{"compound": "orthorhombic Nb2AgRuIr2Cu2", "space_group": "No. 47", "system": "1 + 1 superlattice", "method": "DFT-PBEsol", "volume [A^3/atom]": 14}
{"compound": "Eu3Cu2Zn2P4", "space_group": "P-3m1", "method": "DFT (r2SCAN)", "volume [A^3/atom]": 20, "observed": "volume 20.62 Å³/atom (diffraction)"}
{"compound": "trigonal CsHgInBr6", "space_group": "No. 149", "method": "r²SCAN+D3(BJ)-ATM", "volume [A^3/atom]": 39}
{"compound": "double perovskite Ba2MnWO6", "space_group": "Fm-3m", "method": "SevenNet-l3i5 (machine-learned potential)", "remark": "not the ground state", "volume [A^3/atom]": 15}
{"compound": "HfZrGa2", "space_group": "I-4m2", "method": "DFT (r2SCAN)", "volume [A^3/atom]": 19}
{"compound": "rock-salt tin telluride", "method": "SCAN", "volume [A^3/atom]": 32, "observed": "volume 31.55 Å³/atom (diffraction)"}
{"compound": "ZrWO5", "space_group": "P21/c", "method": "r²SCAN+rVV10", "volume [A^3/atom]": 12}
{"compound": "tetragonal Mg8Zr", "space_group": "No. 139", "method": "DFT (r2SCAN)", "volume [A^3/atom]": 22}
{"compound": "AgBi2CuO2S2", "space_group": "P-4m2", "method": "DFT (r2SCAN)", "volume [A^3/atom]": 17}
{"compound": "monoclinic Tl2CuCdScTe4", "space_group": "No. 8", "method": "DFT (r2SCAN)", "volume [A^3/atom]": 31}
{"compound": "triclinic C18H14N4O3", "space_group": "No. 2", "method": "r²SCAN+rVV10", "volume [A^3/atom]": 10}
{"compound": "ScGa2N3", "space_group": "Immm", "method": "TM", "volume [A^3/atom]": 10}
{"compound": "monoclinic CaYPd", "space_group": "No. 12", "method": "DFT (r2SCAN)", "volume [A^3/atom]": 30}
{"compound": "cubic tricopper silicide", "space_group": "No. 223", "method": "DFT (r2SCAN)", "volume [A^3/atom]": 12}
{"compound": "monoclinic Sc3HfTi2N6", "space_group": "No. 12", "method": "DFT (r2SCAN)", "volume [A^3/atom]": 11}
{"compound": "monoclinic Cu4(PO4)3", "space_group": "No. 15", "method": "DFT (r2SCAN)", "volume [A^3/atom]": 11}